What is the electron affinity of cadmium? It is zero or negative, since the atom doesn't bind an extra electron.

Indium has an electron affinity of 37 kJ/mol.